DFT results

Q: What does PBEsol with the coupling to phonons give for Ti3SiC2 [P63/mmc]?
A: The Sommerfeld coefficient γ is 6.48 mJ/(mol K²).
Experimentally, it has a Sommerfeld coefficient of 5.208 mJ/(mol K²).

Q: What does PBEsol with the coupling to phonons give for niobium indium carbide MAX phase?
A: The Sommerfeld coefficient γ is 5.31 mJ/(mol K²).
When it is measured, the Sommerfeld coefficient is 12.6 mJ/(mol K²) (polycrystal, low-temperature heat capacity).

Task: estimate the PBEsol with the coupling to phonons result for silver subfluoride (Ag₂F) [P3̄m1, #164].
Answer: Sommerfeld coefficient γ 1.08 mJ/(mol K²)
Experiment gives Ag2F (P-3m1) a Sommerfeld coefficient of 0.621 mJ/(mol K²).

Q: What does PBEsol with the coupling to phonons give for niobium digermanide [P6₂22, #180]?
A: The Sommerfeld coefficient γ is 6.70 mJ/(mol K²).
Measurements on it find a Sommerfeld coefficient of 7.35 mJ/(mol K²) (by heat capacity, on a single crystal).